Compound	Symmetry	Method	Volume [Å³ per atom]	lab value
lithium orthotantalate (Li3TaO4)	P2/c, no. 13	DFT (r2SCAN)	9.3	Li3TaO4 (C2/c): volume = 9.43 Å³/atom (293 K, diffraction)
palladium chloride (PdCl2)	P21/c, no. 14	DFT (r2SCAN)	23.3	PdCl2 (Pnnm): volume = 23.33 Å³/atom (diffraction)
CsKGe2As2	P3m1, no. 156	DFT (r2SCAN)	29.3	-
NiRhP	P-62m	DFT (r2SCAN)	11.8	-
MgZnO2	I41/amd	DFT (PBEsol)	9.5	-
Ba4BiI5 (barium bismuth iodide)	Immm, no. 71	DFT (PBEsol)	47.1	-
Cs4Sn2Br3Cl9	Cmm2, no. 35	DFT (r2SCAN)	33.3	-
Mg4Rh2PdAu	R-3m	DFT (r2SCAN)	15.4	-